Simulation summary

Cs5NiO6 in P-1, No. 2 by r²SCAN+U → theoretical band gap Eg 0.00 eV
Ga6NP5 in Pmm2, No. 25 by v2-sregTM → theoretical band gap Eg 0.35 eV
PdNi3B2 in Fmm2, +2% uniaxial strain along [100], other dimensions held by PBEsol → theoretical band gap Eg 0.00 eV
HfP2 (hafnium diphosphide) in P6/mmm, No. 191 by r²SCAN → theoretical band gap Eg 0.00 eV
YRbFr2Br6 in Fm-3m, No. 225 by HSE06 → theoretical band gap Eg 5.27 eV
BiInS3 in Cmc2_1, No. 36 by DD-r²SCANH+SOC → theoretical band gap Eg 1.91 eV; vs observed: BiInS3 (Pnma): band gap = 1.3 eV (film, 500 nm, optical absorption)
V2TaMnO8 in Cmmm, No. 65 by HSE06 → theoretical band gap Eg 1.98 eV
Sc2Ba3O6 in I4/mmm, No. 139 by r²SCAN → theoretical band gap Eg 2.41 eV
In3AgIr2Y3 in P-62m, No. 189, at 2 GPa by HSE06 → theoretical band gap Eg 0.00 eV
HoTb2Tl3Se6 in C2/m, No. 12 by HSE06 (remark: 4f levels left out) → theoretical band gap Eg 1.71 eV
Ni3FeS4 in P-43m, No. 215 by PBEsol+DMFT → theoretical band gap Eg 0.00 eV
Li4K2SbAs in Pmm2, No. 25 by SCAN → theoretical band gap Eg 1.13 eV
GaCu2Zn4 in I4/mmm, No. 139, on the lattice of Au4Cu2Ga by r²SCAN → theoretical band gap Eg 0.00 eV
Cu2LuLaO2Se2 in P4mm, No. 99 by r²SCAN → theoretical band gap Eg 1.48 eV
CaS2 (calcium disulphide) in Pna2_1, No. 33 by HSE06 → theoretical band gap Eg 3.27 eV
MoTa2Si in P4_2/nbc, No. 133 by r²SCAN → theoretical band gap Eg 0.00 eV
Ni2CoZr in P4/mmm, No. 123 by r²SCAN → theoretical band gap Eg 0.00 eV
SnPt7Si2 in I4/mmm, No. 139 by HSE06 → theoretical band gap Eg 0.00 eV
Pt2TiAl in I4/mmm by r²SCAN → theoretical band gap Eg 0.00 eV
Ti3W2O12 in Pbcn by HSE06 → theoretical band gap Eg 3.73 eV
Pd2Ba3Sb3 in Cmcm, No. 63 by r²SCAN+rVV10 → theoretical band gap Eg 0.00 eV
Sr2ZnGe2OS6 in P-421m by DD-PBE0 → theoretical band gap Eg 4.12 eV; vs observed: band gap = 3.73 eV (tetragonal)
Sc3Ir2CuAl3 in P-62m by r²SCAN → theoretical band gap Eg 0.00 eV
PdNb2 in P4/nmm, No. 129, on the lattice of V2Pd by HSE06 → theoretical band gap Eg 0.00 eV